Within HSE06, B-Nb$_2$O$_5$ (No. 15) is found to have a static dielectric constant of 35. Experiment gives Nb2O5 (amorphous) a static permittivity of 41.4 (ac value).
TlAsTe$_2$ (No. 9) was studied in r2SCAN, where its static dielectric constant equals 20.
Within PBEsol, LaAlO$_3$ (No. 156) is found to have a static dielectric constant of 24. When LaAlO3 (phase not stated) is measured, the static permittivity is 23.4 (ceramic, at 10 GHz).
Rb2U3O8(IO3)4 (P-1) was studied in r2SCAN, where its static dielectric constant equals 13.
Within PBEsol, 2H-CuAlO$_2$ (at 5 GPa) is found to have a static dielectric constant of 10. Experiment gives CuAlO2 (R-3m) at ambient pressure a static permittivity of 5.5 (single crystal, along c, polarized infrared reflectance).
Within PBEsol, LiAlO2 (R-3m) (on the lattice of LiRhO2) is found to have a static dielectric constant of 24.